Q: What does GGA-PBEsol give for CsCl-type HfRu?
A: The mass per unit volume is 14.02 g/cm3, the ⟨d_NN⟩ is 2.781 angstrom, the a is 3.211 angstrom and the Ru–neighbour distance averaged over the 8 closest atoms is 2.781 angstrom.
In experiments on it, a = 3.225 Å (diffraction).

Task: estimate the r2SCAN+U+rVV10 result for Tl3Fe2I8 (P1).
Answer: E above hull 66 meV atom⁻¹, mass per unit volume 5.56 g/cm3 and ΔE_f with SOC -0.430 eV/atom

Task: estimate the r²SCAN result for Y4RuPt3 (P4/mmm).
Answer: ratio of absorption cross-section to particle volume for a small sphere suspended in water at wavelengths of 400 to 700 nm 26 μm²/μm³ and ratio of absorption cross-section to particle volume for a small sphere suspended in water at wavelengths of 700 to 1350 nm 5.3 μm²/μm³

Task: estimate the r²SCAN result for Fe3Pt12Al (P4/mmm).
Answer: electric field gradient V_zz at Al 0.09 ×10²¹ V/m², aluminum electric field gradient (EFG) asymmetry parameter 0.54, modulus of the aluminum nuclear quadrupole coupling e²Qq/h 0.308 MHz and highest nuclear quadrupole resonance frequency of aluminum 0.088 MHz

Task: estimate the r²SCAN result for holes trapped by the film itself in non-crystalline WO (atomic ratio W:O = 25:75) (averaged over sites) (remark: the same calculation in HSE06 failed its lab check; a learned potential made the glass).
Answer: ε(+2/+1) − E_v 1.03 eV, ε(+1/0) − E_v 0.24 eV and ε(+2/0) − E_v 0.64 eV

Q: What does r2SCAN+rVV10 give for P63/mmc WS2(0001) on C2/c Nb2O5(100)?
A: The work per unit area to separate the interface into two free surfaces is 0.39 J/m^2, the shortest interatomic distance across the interface is 2.99 angstrom and the interface dipole is -0.31 eV.

Task: estimate the AMSET without the carriers' screening of phonons (r2SCAN's bands fitted to HSE06's, with spin-orbit coupling) result for CdSe (cadmium selenide) (P3221).
Answer: fraction of electron scattering due to polar phonons in the pure crystal at 600 K 98 %, AMSET peak σS² along the most favourable axis divided by σS² along the least favourable axis at equal n-type doping and 600 K 1.0, maximum n-type power factor along the best axis at 600 K (AMSET) 2.3 μW/(cm K²), electrical conductivity at an electron concentration of 10¹⁹ cm⁻³ and 600 K (AMSET) 121 S/cm and electron drift mobility μ computed using AMSET at a carrier density of 10¹⁹ cm⁻³ and 600 K 76 cm²/Vs

Q: What does r²SCAN give for the (11-20) surface of VSe (P63/mmc) (ending in Se over V)?
A: The empty surface state depth below E_C is 0.45 eV and the isotropic part of the surface stress tensor (positive for tension) is 0.5 N/m.

Task: estimate the r2SCAN+U result for SrMnO2I (Cmcm).
Answer: vibrational free energy at 50 K 48 meV atom⁻¹, vibrational free energy at 100 K 44 meV atom⁻¹, vibrational free energy at 200 K 27 meV atom⁻¹, vibrational free energy at 298 K 1 meV atom⁻¹, vibrational free energy at 600 K -118 meV atom⁻¹ and vibrational free energy at 1000 K -334 meV atom⁻¹

Q: What does r²SCAN give for Sc2Mn2Ge2C (I4/mmm)?
A: The E_f is -0.61 eV/atom.

Task: estimate the r2SCAN+U result for SrCo3(P2O7)2 (P21/c).
Answer: E_f -2.40 eV/atom

Task: estimate the r²SCAN result for Mg5Sn2 (Cmcm).
Answer: resistivity–mean free path product along the worst axis 47.8 ×10⁻¹⁶ Ω m²